Simulation summary

crystal & space group & case & theory & volume [Å³ per atom] & lab value \\
\hline
A15 Ti3Ir & Pm-3n & - & PBEsol & 15.2 & volume = 15.64 Å³/atom (diffraction) \\
HgP2 & P-3m1 & - & rVV10 & 24.2 & - \\
W2Mo2GeSi7 & P4mm & - & HSEsol & 13.3 & - \\
Sr2V2O7 & C2/m & - & r²SCAN+D3(BJ) & 16.2 & Sr2V2O7 (P41): volume = 14.50 Å³/atom (diffraction) \\
Na2Mn2O3 & P43212 & - & r²SCAN+U & 13.5 & volume = 13.95 Å³/atom (293 K, diffraction) \\
SrAg2Se2 & R-3m & - & PBEsol & 23.0 & - \\
ordered Sn0.25Ge0.75 & P3m1 & -1% [11-20] uniaxial strain & r²SCAN & 25.6 & - \\
SnO & Pmn21 & - & rVV10 & 19.6 & SnO (P4/nmm): volume = 17.48 Å³/atom (diffraction) \\
Y3Co4Si4 & I-43m & - & r²SCAN & 16.2 & - \\
Eu2PBr & R-3m & - & r²SCAN+rVV10 & 28.3 & volume = 30.39 Å³/atom (diffraction) \\
CsCrN2 & Fd-3m & - & r²SCAN & 17.2 & - \\
Rb2SeCl6 & Fm-3m & - & r²SCAN+rVV10 & 27.1 & volume = 27.59 Å³/atom (diffraction) \\
Pb3CGe2 & I-4m2 & - & HSE12s & 26.8 & - \\
Co2HfSi & Fm-3m & - & r²SCAN & 13.0 & - \\
Am2ReO5 & I4/m & - & r²SCAN & 13.9 & - \\
SrAu2Sn2 & P21/m & - & r²SCAN & 25.2 & - \\
Mg2CdZnSe4 & P3m1 & - & r²SCAN & 26.0 & - \\
rock-salt TaC & - & -0.8% [110] uniaxial strain & MACE-MPA-0 (machine-learned potential) & 11.1 & unstrained TaC (Fm-3m): volume = 11.04 Å³/atom (diffraction) \\
Tl3BiTe4 & I4/mmm & - & PBEsol+D3(BJ) & 30.3 & - \\
stannite Cu2HgSiTe4 & I-42m & - & r²SCAN+rVV10 & 27.5 & - \\
InGa3N2As2 & R3m & - & PBEsol & 17.7 & - \\
Ag2CdSiS3Te & Cm & (001) biaxial strain, ε = +1.6% & PBEsol & 23.6 & - \\
Ru4Ni3 & I4/mmm & - & PET-OMat-S (machine-learned potential) & 12.6 & - \\
Sc2In3Al & Cmmm & - & r²SCAN & 21.4 & - \\